CoAuIn intermetallic in Imma, #74 | PBEsol+DMFT | Sommerfeld coefficient γ 13.425 mJ/(mol K²)
TiAlCu3 intermetallic in R-3m, #166, ordered, space group R-3m, 57% unlike pairs | PBEsol+DMFT | Sommerfeld coefficient γ 11.235 mJ/(mol K²)
MgNi2 intermetallic in Fd-3m, #227 | PBEsol+DMFT | Sommerfeld coefficient γ 10.623 mJ/(mol K²)
double perovskite Ca2NiOsO6 | r2SCAN+U | energy above hull (E_hull) 0.0 meV/atom | electronic density of states at the Fermi level N(EF) 0.24 per eV per atom | bare linear specific-heat coefficient γb 5.7 mJ/(mol K²) | crystal density 6.22 g/cc | heat of formation with spin-orbit effects included -2.180 eV atom⁻¹
PdNiO2 in R-3m, +0.5% biaxial strain in the (0001) plane | PBEsol+DMFT | Sommerfeld coefficient γ 27.036 mJ/(mol K²)
barium cobalt arsenide BaCoAs2 in Fmm2, #42 | r2SCAN | energy above hull (E_hull) 71 meV/atom | cohesion energy 3.83 eV atom⁻¹ | electronic density of states at the Fermi level N(EF) 0.40 per eV per atom | bare linear specific-heat coefficient γb 3.72 mJ/(mol K²) | crystal density 6.16 g/cc
Cu11Sb3 in which platinum replaces 2 of 22 copper atoms | r2SCAN (remark: it fails the test of stability) | (V_compound − V_elements)/V_elements -11.21 % | enthalpy of formation 0.0252 eV/atom | ΔE vs. competing phases 0.1389 eV/atom
YRh4Si2 in Pnma | r2SCAN | energy above hull (E_hull) 8 meV/atom | cohesion energy 6.03 eV atom⁻¹ | electronic density of states at the Fermi level N(EF) 0.35 per eV per atom | bare linear specific-heat coefficient γb 5.81 mJ/(mol K²) | crystal density 8.93 g/cc
Pd2CuIn intermetallic in P4/mmm, #123 | r2SCAN | energy above hull (E_hull) 16 meV/atom | cohesion energy 4.05 eV atom⁻¹ | electronic density of states at the Fermi level N(EF) 0.23 per eV per atom | bare linear specific-heat coefficient γb 2.20 mJ/(mol K²) | crystal density 10.65 g/cc
potassium copper uranium selenide KCuUSe4 in P21/m, #11 | r2SCAN+rVV10 | energy above hull (E_hull) 43 meV/atom | cohesion energy 4.21 eV atom⁻¹ | electronic density of states at the Fermi level N(EF) 0.20 per eV per atom | bare linear specific-heat coefficient γb 3.29 mJ/(mol K²) | crystal density 6.26 g/cc | heat of formation with spin-orbit effects included -1.090 eV atom⁻¹
zirconium nickel silicide ZrNiSi in P-62m, #189 | PBEsol+DMFT | Sommerfeld coefficient γ 4.824 mJ/(mol K²)
HfNbMn2 intermetallic in P4/mmm, #123, (1 1 0) facet, 8.7 Å thick film | PBEsol+DMFT | Sommerfeld coefficient γ 24.872 mJ/(mol K²)
CuCrO2 in P63/mmc | r2SCAN+U | heat capacity at 50 K and constant volume 12.4 J/(mol K) | heat capacity at 100 K and constant volume 29.2 J/(mol K) | heat capacity at 200 K and constant volume 56.8 J/(mol K) | heat capacity at 298 K and constant volume 74.0 J/(mol K) | heat capacity at 600 K and constant volume 91.6 J/(mol K) | heat capacity at 1000 K and constant volume 96.8 J/(mol K) [measured: CuCrO2 (R-3m): heat capacity = 76.52 J/(mol K) (powder, 298.15 K, DSC and drop calorimetry)]
GaBN2 in Cm, #8 | r2SCAN | αV/3 (300 K) 4.287 ×10⁻⁶ K⁻¹ | Grüneisen parameter at 300 K 1.207 | Cp(300 K) 56.84 J/(mol K) | third-law entropy at 298.15 K 41.12 J/(mol K)
SiTe2 in P21/c, #14 | r2SCAN, harmonic | edge wavenumber ratio ν_high/ν_low for the first gap in the r2SCAN lattice vibration spectrum (1 in the absence of a gap) 1.16 | phonon zero-point energy computed with the r2SCAN functional 31.5 meV/atom | r2SCAN phonon entropy Sph(298 K) 119.7 J/(mol K)
Y2CoIr3Ga4 intermetallic in P-4m2, #115 | r2SCAN | energy above hull (E_hull) 81 meV/atom | cohesion energy 5.26 eV atom⁻¹ | electronic density of states at the Fermi level N(EF) 0.44 per eV per atom | bare linear specific-heat coefficient γb 10.4 mJ/(mol K²) | crystal density 10.35 g/cc | heat of formation with spin-orbit effects included -0.674 eV atom⁻¹